Computed values

| Compound | Symmetry | System | measured | Method | Remark | Average volume per atom [Å³ per atom] |
|---|---|---|---|---|---|---|
| ordered KNa0.5Li0.5S0.5Se0.5 | Pmm2 | +0.5% equibiaxial strain in (100) | - | DFT (r2SCAN) | - | 25.5 |
| Ba-Cu-Ga compound Ba2Cu2Ga | Immm | - | - | DFT (r2SCAN) | - | 27.5 |
| Lu5Si3C | P63/mcm | - | - | DFT (r2SCAN) | - | 20.0 |
| nickel sulfide NiS2 | P6_3mc | - | NiS2 (Pa-3): volume 15.32 Å³/atom (295 K, diffraction) | r2SCAN+D3(BJ) | - | 16.1 |
| Rh-Co-Cu-Al compound RhCo2Cu2Al5 | C2/m | - | - | DFT (PBEsol) | - | 13.3 |
| Pd3Ni3Ge2Si | P-62m | - | - | DFT (r2SCAN) | - | 13.1 |
| francium platinum fluoride FrPtF6 | R-3m | - | - | hybrid DFT (HSE06) | doubtful: the cell isn't fully relaxed | 20.5 |
| MnB2GeO6 | R-3 | magnetic moments reversed on every other (0001) plane | - | hybrid DFT (HSE06) | - | 9.2 |
| silver copper gallium sulfide AgCu2GaS4 | Pmn2_1 | - | - | DFT (r2SCAN) | - | 19.2 |
| calcium gallium germanide Ca4Ga2Ge5 | P2/m | - | - | DFT (r2SCAN) | - | 23.0 |
| Co-Ru-Ga compound Co3RuGa4 | I4/mmm | - | - | DFT (PBEsol) | - | 12.0 |
| chromium germanide Cr7Ge | C2/m | - | - | DFT (r2SCAN) | - | 13.4 |
| ordered Mg0.25Cd0.5Hg0.25Se | I-42m | +2.4% equibiaxial strain in (001) | - | PET-MAD-S 1.6 (machine-learned potential) | - | 28.8 |
| sodium thallium chloride NaTl3Cl6 | P2_1/c | - | - | r2SCAN+rVV10 | - | 27.4 |
| scandium copper silver oxide Sc2CuAgO4 | C2/m | at p = 1.5 GPa | - | PET-MAD-S 1.6 (machine-learned potential) | - | 13.1 |
| Ba2RuHgN | P4/mmm | - | - | GAM | - | 27.8 |